Calculated properties

HISS run on Ir4Pt4Cu5Ni in P1 (remark: doubtful: it includes the strain energy of another functional's geometry) finished: mixing energy relative to Ir2Pt2Cu3 and Ir2Pt2Ni3 in the C2/m structure = 60.73 meV atom⁻¹
DFT-r2SCAN run on KNbF6 in P42/mcm finished: compression modulus = 22 GPa
DFT-r2SCAN run on Ta2V3Mo4 in C2/m finished: net magnetic moment μ = 0.00 μ_B/atom
r²SCAN shifted to the HSE06 gap run on Na2Ge3P3 in C2/m finished: refractive index at 40° from [001] at a wavelength of 589 nm = 3.23, refractive index at 589 nm in a direction 43° from the a axis = 3.41, nb(589 nm) = 3.45
r²SCAN+rVV10 run on C5H7N3O3 in P21/c finished: shortest C–H distance = 1.08 Å, shortest O–N distance = 1.23 Å, shortest C–N distance = 1.31 Å, shortest C–O distance = 1.32 Å
HSE03 run on MnCo2Sn in P4/mmm (remark: doubtful) finished: volume per atom = 14.5 Å3/atom; vs lab value: MnCo2Sn (Fm-3m): volume = 13.57 Å³/atom (diffraction)
PET-OMAD-S (machine-learned potential) run on Cs2Hg2Se3 in C2/m finished: formation energy from the elements = -0.67 eV atom⁻¹
DFT-r2SCAN run on perovskite CaSnO3, (010) surface, terminated by O over Sn, from the bulk band edges finished: conduction band minimum below the vacuum level = 3.46 eV
r²SCAN+rVV10 run on a-Al0.71Hf0.29OxNy (N/(N+O) = 0.06) (remark: a learned potential made the glass) finished: mass density (ρ) = 5.529 g cm⁻³, elastic modulus = 154.530 GPa, average cation CN = 5.143, average bond length = 1.927 Å, ΔE_form = -3.238 eV atom⁻¹
DFT-HSE06 run on SrPb4Se5 in Immm finished: computed bandgap energy = 1.39 eV
DFT-r2SCAN run on Pd3Zn5 in Cmmm finished: interband ε2 at 0.5 eV = 79, interband ε2 at 0.75 eV = 34, interband ε2 at 1 eV = 21, interband ε2 at 1.25 eV = 20, interband ε2 at 1.5 eV = 14, interband ε2 at 2 eV = 9.2
Boltzmann equation in PET-MAD, on a structure that the potential relaxed and DFT didn't run on CuCdPtGeO6 in Pmma, temperature: 300 finished: coherence fraction κC/κL at 300 K (MLIP, BTE) = 3.12 %, 4ph share of the total scattering rate of heat-carrying phonons at 300 K (phonon BTE with an ML potential) = 6.4 %, cutoff MFP giving half of the total lattice thermal conductivity at 300 K by the BTE with a machine-learned force field = 50.5 nm, 300 K lattice thermal conductivity (LTC) along a from the Peierls–Boltzmann equation using a machine-learned potential = 11.85 W/m·K, lattice thermal conductivity along the b axis at 300 K from the Boltzmann transport equation with a machine-learning potential = 18.38 W/m·K, phonon thermal conductivity along the c axis at 300 K from the BTE with an ML potential = 7.68 W/m·K
r²SCAN+rVV10 with HSE06 band edges run on cubic Xe (110)/layered hexagonal MgMoN2 (10-12) interface finished: VBO (film − the substrate) = -3.78 eV, CBO (film − the substrate) = 1.91 eV
DFT-r2SCAN run on Sc2O in P-3m1 finished: shortest Sc–O distance = 2.25 Å
DFT-r2SCAN run on Zr3Ni3Sb4 in I-43d finished: optical permittivity ε_opt = 30.3, ε_ion = 15.6, refraction index = 5.51, optical anisotropy Δn = 0.000, sub-gap reflectivity R = 0.480, electronic dipole polarizability = 40.7 Å³ per formula unit
DFT-r2SCAN run on SrZnOSe in Cmc21 finished: average Sr Bader charge = 1.56 e, average Zn Bader charge = 1.05 e, average O Bader charge = -1.37 e, average Se Bader charge = -1.24 e